Computed values

## CuAgIn (Ima2, no. 46)
r2SCAN results
elastic constant (C44): 44.8 GPa
elastic constant (C55): 13.8 GPa
elastic constant (C66): 51.6 GPa

## LaMgTl (P-62m, no. 189)
r2SCAN results
states at the Fermi level: 0.081 per eV per atom

## FeRuO4 (I41md, no. 109)
r2SCAN+U shifted to the HSE06 gap results
calculated onset above band gap: 0.30 eV
onset of direct absorption at 10 per μm: 2.02 eV
direct absorption at 589 nm: 12 per μm
efficiency of an ideal solar cell 0.5 μm thick by direct absorption: 23.4 %

## GaCrGeS5 (P2/c, no. 13)
r2SCAN+rVV10 results
calculated band gap: 1.2 eV

## non-crystalline InGaZnO (atomic ratio In:Ga:Zn:O = 14.3:14.3:14.3:57.1), W substitutional on Ga, average over sites, Fermi level at the valence band maximum, μ_W from bcc W and μ_Ga from alpha-Ga
r2SCAN results
remark: the same calculation in HSE06 failed its lab check; a learned potential made the glass; only 1 of 6 sites gave a value
formation energy (charge 0): 1.32 eV
formation energy (charge -1): 3.84 eV

## NaAu2 (Fd-3m, no. 227)
r2SCAN results
interband ε2 (3 eV): 7.5
interband ε2 (5 eV): 3.6

## Ca4Al2Si2O11 (C2, no. 5), at T = 600 K
r2SCAN results
lattice thermal conductivity: 2.4 W/(m K)
isotopically pure lattice thermal conductivity: 2.4 W/(m K)
lattice thermal conductivity in 100 nm grains: 2.3 W/(m K)
lattice thermal diffusivity: 0.70 mm²/s
isochoric heat capacity: 3.45 MJ/(m³ K)
heat capacity weighted anharmonic linewidth percent of frequency: 6.3

## (10-11)-oriented RbBiSe2 surface (R-3m, no. 166)
r2SCAN+rVV10 results
surface energy: 0.4 J/m2

## β-Si3N4 (P63/m), C on Si's site next to a vacancy of Si
PBE0 results
remark: C_Si–v_Si can rearrange into a lower defect; v_Si can rearrange into a lower defect
binding energy (positive if they attract) (C_Si(0) + v_Si(0) → C_Si–v_Si(0)): 2.35 eV

## Mg2Ni2Zn (P4/mbm, no. 127)
r2SCAN results
width of hyperbolic range: 0.00 eV
mean interband ε2 from 800 to 2500 nm: 21

## Ra2CaNpO6 (C2/m, no. 12)
r2SCAN+U results
calculated least direct gap: 3.17 eV
calculated band gap with spin-orbit coupling: 2.72 eV

## Tl2MgBr2Cl2 (I4/mmm, no. 139)
r2SCAN results
energy of formation: -1.5 eV/atom

## GdZnIn (P63/mmc, no. 194)
r2SCAN results
mean Bader basin volume (Gd): 19.8 Å³
mean Bader basin volume (Zn): 20.9 Å³
mean Bader basin volume (In): 28.1 Å³

## ZrNb2CrC4 (R3m)
MACE-MPA-0 (machine-learned potential) results
volume: 11 Å³/atom

## Nb3TiCN2 (Imm2, no. 44)
HSE06 results
calculated band gap: 0.0 eV

## C32H22O2 (P21/c, no. 14)
r2SCAN+D3(BJ) results
volume: 9 Å³/atom
measured: volume = 9.72 Å³/atom (93 K, diffraction)